formula	symmetry	system	functional	remark	result	experiment
MgZnO2	R-3m	-	PBEsol on HSE06 bands with spin–orbit coupling	-	electron mobility averaged over all directions at room temperature 234.2 cm² V⁻¹ s⁻¹; ab-plane electron mobility μe at room temperature 222.5 cm² V⁻¹ s⁻¹; mobility of electrons parallel to the c axis at room temperature 257.6 cm² V⁻¹ s⁻¹; μe along the stress axis at room temperature 222.5 cm² V⁻¹ s⁻¹; mean electron mobility transverse to the applied stress at room temperature 240.1 cm² V⁻¹ s⁻¹	-
SrGaSiH	No. 156	-2% biaxial strain in the (0001) plane	PBEsol on HSE06 bands with spin–orbit coupling	-	electron mobility averaged over all directions at room temperature 246.6 cm² V⁻¹ s⁻¹; directionally averaged electron mobility in the plane of the applied strain at room temperature 307.8 cm² V⁻¹ s⁻¹; out-of-plane component of the electron mobility μn under in-plane strain (300 K) 124.2 cm² V⁻¹ s⁻¹; μh (300 K, directional average) 222.2 cm² V⁻¹ s⁻¹; ⟨μh⟩ in the strained plane (300 K) 250.7 cm² V⁻¹ s⁻¹; hole mobility μh normal to the plane of strain at room temperature 165.3 cm² V⁻¹ s⁻¹	-
wurtzite BP	No. 186	+0.8% biaxial strain in the (11-20) plane	PBEsol on HSE06 bands with spin–orbit coupling	doubtful	electron mobility averaged over all directions at room temperature 3368 cm² V⁻¹ s⁻¹; directionally averaged electron mobility in the plane of the applied strain at room temperature 3703 cm² V⁻¹ s⁻¹; out-of-plane component of the electron mobility μn under in-plane strain (300 K) 2697 cm² V⁻¹ s⁻¹; μh (300 K, directional average) 2958 cm² V⁻¹ s⁻¹; ⟨μh⟩ in the strained plane (300 K) 1975 cm² V⁻¹ s⁻¹	BP (F-43m): hole mobility 500 cm²/(V s) (1e+18 carriers per cm³, 295 K); unstrained BP (zincblende, F-43m): electron mobility 40 cm²/(V s) (300 K, approximate)
zinc-blende CdTe	No. 216	+1.5% uniaxial strain along [001]	PBEsol on HSE06 bands with spin–orbit coupling	-	electron mobility averaged over all directions at room temperature 1292 cm² V⁻¹ s⁻¹; μe along the stress axis at room temperature 1285 cm² V⁻¹ s⁻¹; mean electron mobility transverse to the applied stress at room temperature 1296 cm² V⁻¹ s⁻¹; μh (300 K, directional average) 107.8 cm² V⁻¹ s⁻¹; longitudinal hole mobility μh (along the stress, T = 300 K) 95.49 cm² V⁻¹ s⁻¹; average μh normal to the stress axis at room temperature 114.0 cm² V⁻¹ s⁻¹	unstrained CdTe (F-43m): electron mobility 1050 cm²/(V s) (300 K, low field); unstrained CdTe (zinc blende, F-43m): hole mobility 100 cm²/(V s) (approximate)
2H-SnS2	P-3m1	-	PBEsol on HSE06 bands with spin–orbit coupling	-	electron mobility averaged over all directions at room temperature 73.92 cm² V⁻¹ s⁻¹; ab-plane electron mobility μe at room temperature 78.19 cm² V⁻¹ s⁻¹; mobility of electrons parallel to the c axis at room temperature 65.38 cm² V⁻¹ s⁻¹; directionally averaged electron mobility in the plane of the applied strain at room temperature 78.19 cm² V⁻¹ s⁻¹; out-of-plane component of the electron mobility μn under in-plane strain (300 K) 65.38 cm² V⁻¹ s⁻¹; μh (300 K, directional average) 17.39 cm² V⁻¹ s⁻¹	electron mobility 50 cm²/(V s) (single crystal), electron mobility 51.5 cm²/(V s) (295 K, Hall mobility, highest value in a review's table), electron mobility 18 cm²/(V s) (Hall mobility, n-type)
GaAlP₂	No. 156	-	PBEsol on HSE06 bands with spin–orbit coupling	-	electron mobility averaged over all directions at room temperature 406.0 cm² V⁻¹ s⁻¹; ab-plane electron mobility μe at room temperature 395.0 cm² V⁻¹ s⁻¹; mobility of electrons parallel to the c axis at room temperature 428.0 cm² V⁻¹ s⁻¹; directionally averaged electron mobility in the plane of the applied strain at room temperature 395.0 cm² V⁻¹ s⁻¹; out-of-plane component of the electron mobility μn under in-plane strain (300 K) 428.0 cm² V⁻¹ s⁻¹; μh (300 K, directional average) 166.9 cm² V⁻¹ s⁻¹	-
B3 ZnO	-	+3% biaxial strain in the (111) plane	PBEsol on HSE06 bands with spin–orbit coupling	-	electron mobility averaged over all directions at room temperature 342.2 cm² V⁻¹ s⁻¹; directionally averaged electron mobility in the plane of the applied strain at room temperature 361.4 cm² V⁻¹ s⁻¹; out-of-plane component of the electron mobility μn under in-plane strain (300 K) 303.9 cm² V⁻¹ s⁻¹	unstrained ZnO (wurtzite, P63mc): electron mobility 200 cm²/(V s) (bulk)
stishovite (SiO₂)	-	at 4 GPa	PBEsol on HSE06 bands with spin–orbit coupling	-	electron mobility averaged over all directions at room temperature 368.4 cm² V⁻¹ s⁻¹; ab-plane electron mobility μe at room temperature 332.1 cm² V⁻¹ s⁻¹; mobility of electrons parallel to the c axis at room temperature 441.2 cm² V⁻¹ s⁻¹	SiO2 (amorphous, fused quartz) at ambient pressure: electron mobility 20.2 cm²/(V s) (300 K, drift mobility, low-field); SiO2 (amorphous, vitreous) at ambient pressure: electron mobility 20 cm²/(V s) (approximate value); SiO2 (phase not stated) at ambient pressure: electron mobility 20 cm²/(V s) (300 K)
half-Heusler HfPtGe	No. 216	-1% biaxial strain in the (110) plane	PBEsol on HSE06 bands with spin–orbit coupling	-	electron mobility averaged over all directions at room temperature 68.32 cm² V⁻¹ s⁻¹; directionally averaged electron mobility in the plane of the applied strain at room temperature 62.35 cm² V⁻¹ s⁻¹; out-of-plane component of the electron mobility μn under in-plane strain (300 K) 80.26 cm² V⁻¹ s⁻¹; μh (300 K, directional average) 296.1 cm² V⁻¹ s⁻¹; ⟨μh⟩ in the strained plane (300 K) 364.0 cm² V⁻¹ s⁻¹; hole mobility μh normal to the plane of strain at room temperature 160.3 cm² V⁻¹ s⁻¹	-
O3-NaRhO₂	-	-	PBEsol on HSE06 bands with spin–orbit coupling	-	electron mobility averaged over all directions at room temperature 48.05 cm² V⁻¹ s⁻¹; ab-plane electron mobility μe at room temperature 54.74 cm² V⁻¹ s⁻¹; mobility of electrons parallel to the c axis at room temperature 34.66 cm² V⁻¹ s⁻¹; directionally averaged electron mobility in the plane of the applied strain at room temperature 54.74 cm² V⁻¹ s⁻¹; out-of-plane component of the electron mobility μn under in-plane strain (300 K) 34.66 cm² V⁻¹ s⁻¹	-
ZnTe	No. 216	-	PBEsol on HSE06 bands with spin–orbit coupling	-	electron mobility averaged over all directions at room temperature 1419 cm² V⁻¹ s⁻¹; directionally averaged electron mobility in the plane of the applied strain at room temperature 1419 cm² V⁻¹ s⁻¹; out-of-plane component of the electron mobility μn under in-plane strain (300 K) 1419 cm² V⁻¹ s⁻¹; μh (300 K, directional average) 166.1 cm² V⁻¹ s⁻¹; ⟨μh⟩ in the strained plane (300 K) 166.1 cm² V⁻¹ s⁻¹; hole mobility μh normal to the plane of strain at room temperature 166.1 cm² V⁻¹ s⁻¹	electron mobility 340 cm²/(V s) (zincblende, 300 K, intrinsic), hole mobility 0.01 m²/(V s) (300 K, p-type)
ScAlN₂	No. 166	-	PBEsol on HSE06 bands with spin–orbit coupling	doubtful	electron mobility averaged over all directions at room temperature 530.5 cm² V⁻¹ s⁻¹; ab-plane electron mobility μe at room temperature 518.3 cm² V⁻¹ s⁻¹; mobility of electrons parallel to the c axis at room temperature 554.8 cm² V⁻¹ s⁻¹; directionally averaged electron mobility in the plane of the applied strain at room temperature 518.3 cm² V⁻¹ s⁻¹; out-of-plane component of the electron mobility μn under in-plane strain (300 K) 554.8 cm² V⁻¹ s⁻¹; μh (300 K, directional average) 329.7 cm² V⁻¹ s⁻¹	-
wurtzite AlN	-	-	PBEsol on HSE06 bands with spin–orbit coupling	-	electron mobility averaged over all directions at room temperature 793.5 cm² V⁻¹ s⁻¹; ab-plane electron mobility μe at room temperature 916.1 cm² V⁻¹ s⁻¹; mobility of electrons parallel to the c axis at room temperature 548.4 cm² V⁻¹ s⁻¹; directionally averaged electron mobility in the plane of the applied strain at room temperature 732.2 cm² V⁻¹ s⁻¹; out-of-plane component of the electron mobility μn under in-plane strain (300 K) 916.1 cm² V⁻¹ s⁻¹; μh (300 K, directional average) 69.20 cm² V⁻¹ s⁻¹	electron mobility 426 cm²/(V s), hole mobility 14 cm²/(V s) (wurtzite, highest value)
NaYSe₂	No. 166	-	PBEsol on HSE06 bands with spin–orbit coupling	-	electron mobility averaged over all directions at room temperature 37.91 cm² V⁻¹ s⁻¹; ab-plane electron mobility μe at room temperature 41.30 cm² V⁻¹ s⁻¹; mobility of electrons parallel to the c axis at room temperature 31.13 cm² V⁻¹ s⁻¹; directionally averaged electron mobility in the plane of the applied strain at room temperature 41.30 cm² V⁻¹ s⁻¹; out-of-plane component of the electron mobility μn under in-plane strain (300 K) 31.13 cm² V⁻¹ s⁻¹; μh (300 K, directional average) 32.56 cm² V⁻¹ s⁻¹	-
GaAlN₂	No. 123	-2.4% biaxial strain in the (001) plane	PBEsol on HSE06 bands with spin–orbit coupling	-	electron mobility averaged over all directions at room temperature 664.0 cm² V⁻¹ s⁻¹; directionally averaged electron mobility in the plane of the applied strain at room temperature 640.4 cm² V⁻¹ s⁻¹; out-of-plane component of the electron mobility μn under in-plane strain (300 K) 711.3 cm² V⁻¹ s⁻¹	Al0.5Ga0.5N (alloy, P63mc): electron mobility 74 cm²/(V s) (film, 4.4e+18 carriers per cm³, n-type, Si-In co-doped)
cubic Rb₂S	-	at 2 GPa	PBEsol on HSE06 bands with spin–orbit coupling	-	electron mobility averaged over all directions at room temperature 63.94 cm² V⁻¹ s⁻¹	-
B₂NP	No. 38	-1.5% uniaxial strain along [100]	PBEsol on HSE06 bands with spin–orbit coupling	doubtful	electron mobility averaged over all directions at room temperature 342.9 cm² V⁻¹ s⁻¹; μe along the stress axis at room temperature 407.0 cm² V⁻¹ s⁻¹; mean electron mobility transverse to the applied stress at room temperature 310.8 cm² V⁻¹ s⁻¹; μh (300 K, directional average) 804.2 cm² V⁻¹ s⁻¹; longitudinal hole mobility μh (along the stress, T = 300 K) 193.6 cm² V⁻¹ s⁻¹; average μh normal to the stress axis at room temperature 1110 cm² V⁻¹ s⁻¹	-
InBN₂	No. 115	+0.5% biaxial strain in the (110) plane	PBEsol on HSE06 bands with spin–orbit coupling	-	electron mobility averaged over all directions at room temperature 705.1 cm² V⁻¹ s⁻¹; directionally averaged electron mobility in the plane of the applied strain at room temperature 699.3 cm² V⁻¹ s⁻¹; out-of-plane component of the electron mobility μn under in-plane strain (300 K) 716.8 cm² V⁻¹ s⁻¹; μh (300 K, directional average) 97.07 cm² V⁻¹ s⁻¹; ⟨μh⟩ in the strained plane (300 K) 88.21 cm² V⁻¹ s⁻¹; hole mobility μh normal to the plane of strain at room temperature 114.8 cm² V⁻¹ s⁻¹	-
zinc-blende AlAs	F-43m	+0.5% uniaxial strain along [001]	PBEsol on HSE06 bands with spin–orbit coupling	-	electron mobility averaged over all directions at room temperature 453.6 cm² V⁻¹ s⁻¹; μe along the stress axis at room temperature 548.2 cm² V⁻¹ s⁻¹; mean electron mobility transverse to the applied stress at room temperature 406.2 cm² V⁻¹ s⁻¹; μh (300 K, directional average) 190.4 cm² V⁻¹ s⁻¹; longitudinal hole mobility μh (along the stress, T = 300 K) 182.0 cm² V⁻¹ s⁻¹; average μh normal to the stress axis at room temperature 194.7 cm² V⁻¹ s⁻¹	unstrained AlAs (F-43m): hole mobility 200 cm²/(V s) (291 K); unstrained AlAs (cubic, F-43m): electron mobility 180 cm²/(V s) (300 K)